According to r2SCAN meta-GGA, chalcopyrite-type LiPN2 (-1% uniaxial strain along [100]) has a volume of 9.2 Å³/atom. In the lab, unstrained LiPN2 (I-42d) shows a volume of 9.31 Å³/atom (diffraction). At the r2SCAN meta-GGA level, KVO3 in Pbcm shows a volume of 15.7 Å³/atom. Measurements on it find a volume of 15.87 Å³/atom (diffraction). At the GGA-PBE level, InAlN2 in R-3m shows a volume of 10.9 Å³/atom. At the r2SCAN+rVV10 level, Tl2WSe4 in No. 62 shows a volume of 30.4 Å³/atom. At the GGA-PBEsol level, MgAg2In in No. 225 shows a volume of 18.3 Å³/atom. At the GGA-PBEsol level, eskolaite (Cr2O3) (+1% biaxial strain in the (11-20) plane) shows a volume of 9.4 Å³/atom. Measurements on unstrained Cr2O3 (R-3c) find a volume of 9.66 Å³/atom (diffraction). At the GGA-PBE level, Ta3TiC4 in Pm-3m shows a volume of 11.0 Å³/atom. At the r2SCAN meta-GGA level, BaLu2HfO6 in No. 146 shows a volume of 14.3 Å³/atom. According to GGA-PBEsol, wurtzite InN in No. 186 (+1.5% biaxial strain in the (0001) plane) has a volume of 15.7 Å³/atom. In the lab, unstrained InN (P63mc) shows a volume of 15.39 Å³/atom (diffraction). At the GGA-PBEsol level, full-Heusler ScPd2Sn shows a volume of 17.1 Å³/atom. Measurements on ScPd2Sn (Fm-3m) find a volume of 17.19 Å³/atom (diffraction). At the GGA-PBE level, Na4ClF3 in No. 221 shows a volume of 16.1 Å³/atom. According to GGA-PBEsol, calcite CaCO3 in R-3c (+3% uniaxial strain along [0001]) has a volume of 12.4 Å³/atom. In experiments on unstrained CaCO3 (R-3c), the volume is 12.25 Å³/atom (diffraction). According to PET-OMAD-S (machine-learned potential), cubic Li2S (-1% uniaxial strain along [111]) has a volume of 14.9 Å³/atom. As measured, unstrained Li2S (Fm-3m) has a volume of 15.62 Å³/atom (diffraction). According to HSE06 hybrid DFT, RbHgBi in No. 194 has a volume of 40.7 Å³/atom. According to r2SCAN+rVV10, Li2PdSb2 in No. 14 has a volume of 21.3 Å³/atom. According to GGA-PBEsol, TaN in I41md has a volume of 10.7 Å³/atom. When TaN (P6/mmm) is measured, the volume is 11.31 Å³/atom (diffraction). According to HSE06 hybrid DFT, LiDyO2 in No. 62 has a volume of 12.3 Å³/atom. Measurements on LiDyO2 (P21/c) find a volume of 13.18 Å³/atom (diffraction). According to r2SCAN meta-GGA, Hf6Ru3Au4Sn7 in No. 146 has a volume of 22.6 Å³/atom. According to DFT-LDA, fcc Ir in No. 225 has a volume of 13.8 Å³/atom. Experiment gives Ir (Fm-3m) a volume of 14.15 Å³/atom (diffraction). According to r2SCAN+rVV10, ordered CaGeI0.5Cl2.5 in No. 156 has a volume of 28.9 Å³/atom. According to GGA-PBE, wurtzite AlN in No. 186 has a volume of 10.6 Å³/atom. Experimentally, it has a volume of 10.43 Å³/atom (diffraction). According to DFT-LDA, ordered InSb0.75P0.25 in No. 215 has a volume of 31.1 Å³/atom. According to r2SCAN+rVV10, SrBeF4 in No. 70 has a volume of 13.2 Å³/atom. At the LAK level, zinc-blende CdTe shows a volume of 37.5 Å³/atom. In the lab, it shows a volume of 34.01 Å³/atom (diffraction). At the GGA-PBE level, LiGd2SbO6 in No. 14 shows a volume of 12.5 Å³/atom. According to r2SCAN meta-GGA, Pb5Ta2O8I4 in No. 1 has a volume of 23.4 Å³/atom. At the r2SCAN meta-GGA level, SrAlO(BO3) in No. 56 shows a volume of 14.2 Å³/atom. At the PET-OMat-S (machine-learned potential) level, sphalerite-type CdSe (at 3 GPa) shows a volume of 28.2 Å³/atom. As measured, CdSe (P63mc) at ambient pressure has a volume of 28.05 Å³/atom (diffraction). At the GGA-PBE level, cubic perovskite LaAlO3 shows a volume of 11.1 Å³/atom. When it is measured, the volume is 11.08 Å³/atom (diffraction). At the r2SCAN+rVV10 level, Mn2GeS4 in Pnma shows a volume of 19.9 Å³/atom. As measured, it has a volume of 20.55 Å³/atom (diffraction). At the PET-OMAD-S (machine-learned potential) level, 3C-GeC shows a volume of 11.9 Å³/atom. At the GGA-PBEsol level, PdAg10Sb in C2/m shows a volume of 17.1 Å³/atom.